Calculated properties

TiMo3 (R-3m), +3% biaxial strain parallel to (11-20), zero out-of-plane strain | optB88-vdW | density of states within about 0.2 eV of the Fermi level 0.853 states/eV per atom | mean Fermi velocity 5.125 10⁵ m/s
ZrCuGa2 (P4/mmm) | DFT (r2SCAN) | electrons per atom (filled shells, Zr 4d) 3.4 | band centre from the Fermi level (filled shells, Zr 4d) -2.26 eV | electrons per atom (filled shells, Cu 3d) 9.7 | band centre from the Fermi level (filled shells, Cu 3d) -2.99 eV | electrons per atom (filled shells, Ga 4s) 1.1 | band centre from the Fermi level (filled shells, Ga 4s) -6.59 eV
Sc4Pt3 (R-3) | DFT (r2SCAN) | reflectance (450 nm) 37 % | reflectance (550 nm) 45 % | reflectance (633 nm) 57 % | reflectance (650 nm) 58 %
CsRb2PdCl5 (P4/mbm) | hybrid DFT (HSE06) | calculated least direct gap 3.42 eV | calculated band gap with spin-orbit coupling 3.32 eV
La2BiO2 (Cmme) | DFT (r2SCAN) | formation energy -2.94 eV/atom
C6H18N4O4 (P2_1/c) | r2SCAN+rVV10 | volume 7.9 Å³/atom; vs measured: volume = 8.65 Å³/atom (298 K, diffraction)
arsenic triiodide (AsI3) (P-31m) | r2SCAN+rVV10 | electron density of states mass 1.9 m_e | effective density of conduction states at 300 K 6.8e+19 per cm³ | distance to the next conduction band 0.01 eV | hole mass 1.3 m_e | hole density of states mass 4.8 m_e | effective density of valence states at 300 K 2.7e+20 per cm³
Pd2Cu3 (C2/m) | DFT (r2SCAN) | interband ε2 (3 eV) 11 | interband ε2 (5 eV) 5.5